First-principles data

At the DFT-LDA level, half-Heusler HfPtGe shows a lowest ω_opt(Γ) (< 0 if imaginary) of 176.3 cm⁻¹, an average ε∞ of 16.67, a zero-frequency electronic refractive index (directional average) of 4.083 and a linear birefringence (e-ray index minus o-ray index) of 0.000.
At the DFT-LDA level, an atomically thin sheet of 1T-Nb2CS2 (3-layer slab) shows a cleavage energy Ecl of 0.22 J/m².
At the r2SCAN meta-GGA level, Lu3Tl5 [Cmcm] shows a volume of 25.5 A^3/atom.
According to r2SCAN meta-GGA, LiSr2CoN2 [P42/mnm] has a theoretical E_gap of 0.47 eV.
According to HSE06@PBE, a (001)-oriented surface of tin(IV) sulfide (SnS2) [Fd-3m] (7.8 Å thick film) has a VBM depth below vacuum of 6.60 eV. Measurements on SnS2 (2H polytype, hexagonal layered, P-3m1) find a surface ionisation energy of 6.44 eV (single crystal, (001) face, 300 K, XPS valence band and secondary electron cut-off).
At the GGA-PBE level, Ta2OsB2 [P4/mnc] (NM calculation) shows a volume of 12.0 A^3/atom.
According to HSE06 hybrid DFT, tetragonal AGS has a theoretical E_gap of 2.29 eV. In experiments on it, the band gap is 2.73 eV (direct).
At the a study of an altermagnet's splitting in HSE06 (with r2SCAN+U+rVV10's k-mesh correction) level, Cs2Cr2Cl5F [C2] shows a HSE06-calculated average altermagnetic (AM) splitting of opposite-spin bands of 0.062 eV.
At the a learned potential, which relaxed it where DFT didn't level, SrZn2O3 [Pna21] shows a MLIP-relaxed volume of 13.67 A^3/atom, a formation energy E_f from a purely MLIP-based relaxation of -2.203 eV atom⁻¹ and a ΔE_hull from MLFF-only structural relaxation of 25 meV/atom.
According to GGA-PBE, Li2Ce2Si3 [Cmcm] has a magnetic moment of 0.17 μB/atom.
At the r2SCAN+U level, NiMoF6 [R-3] shows a density ρ of 4.33 g/cm^3 and an energy relative to competing phases of -28 meV/atom.
According to GGA-PBE, Ba2MgAl4Si [Pmmn] has a density ρ of 3.54 g/cm^3, an energy relative to competing phases of 38 meV/atom, a cohesive energy Ec of 3.21 eV atom⁻¹ and a DOS at EF of 0.31 per eV per atom.
According to r2SCAN meta-GGA, SrPd2Ag3 [P6/mmm] has a density ρ of 8.54 g/cm^3, an energy relative to competing phases of -4 meV/atom and a DOS at EF of 0.28 per eV per atom.
At the r2SCAN meta-GGA level, ScRu2Si2 [I4/mmm] shows a magnetic moment of 0.00 μB/atom.
According to DFT-LDA, antifluorite Rb2S [Fm-3m] (at 4 GPa) has a CBM effective mass of 0.32 mₑ.
At the r2SCAN meta-GGA level, ZnHfN2 [Pna21] shows a density ρ of 8.44 g/cm^3, an energy relative to competing phases of 56 meV/atom and a cohesive energy Ec of 5.47 eV atom⁻¹.